DFT results

Formula & Space group & Case & Theory & Result & experiment \\
\hline
Al2Ga2NAs3 & P-4m2 & - & PBEsol & volume 19.5 Å³/atom & - \\
ordered Cs1.5Rb0.5CuP & Pm & - & rev-vdW-DF2 & volume 32.4 Å³/atom & - \\
Ba4Te3F2 & C2/m & - & r2SCAN+rVV10 shifted to the HSE06 gap & refractive index at long wavelengths 2.25; electronic permittivity 5.07; refractive index at 589 nm 2.43; birefringence at long wavelengths 0.137; birefringence at 589 nm 0.212; onset of direct absorption at 1 per μm 2.64 eV & - \\
C12H11NO6 & P-1 & - & r2SCAN with spin–orbit coupling & valence spin splitting 0.00 meV; valence spin splitting coefficient α 0.00 eV Å; conduction spin splitting 0.00 meV; conduction spin splitting coefficient α 0.00 eV Å & - \\
CoTi2 & I4/mmm & +1.2% uniaxial strain parallel to [110] & LDA & calculated band gap 0.00 eV & unstrained CoTi2 (Fd-3m): band gap 0 eV (a metal, no gap) \\
Ta4W3Ir & Pmmm & - & r²SCAN & colour CIELAB (L*) 81; colour CIELAB (a*) 1; colour CIELAB (b*) 5; colour CIELAB (C*) 5 & - \\
SnBi2S4 & R-3m & - & HSE06+D3 & volume 24.4 Å³/atom & - \\
BeAs2 & C2/c & - & r²SCAN & calculated band gap 0.63 eV & - \\
Mg2I3Cl & C2/m & - & r2SCAN+rVV10 & calculated least direct gap 4.19 eV; calculated band gap with spin-orbit coupling 3.85 eV & - \\
Pd9CrSc2 & P4/mmm & - & r²SCAN & quadrupole coupling size (Cr) 2.25 MHz; highest NQR line (Cr) 1.12 MHz & - \\
Al2GaFe3 & P4/mmm & - & v2-sregTM & density of states within about 0.2 eV of the Fermi level 1.004 states/eV per atom; spin polarisation near the Fermi level -74.44 %; largest spin moment on one atom 0.845 μB & - \\
PtTa4Zr9 & P63/mmc & - & r²SCAN & resistivity times mean free path along worst axis 33.2 ×10⁻¹⁶ Ω m² & - \\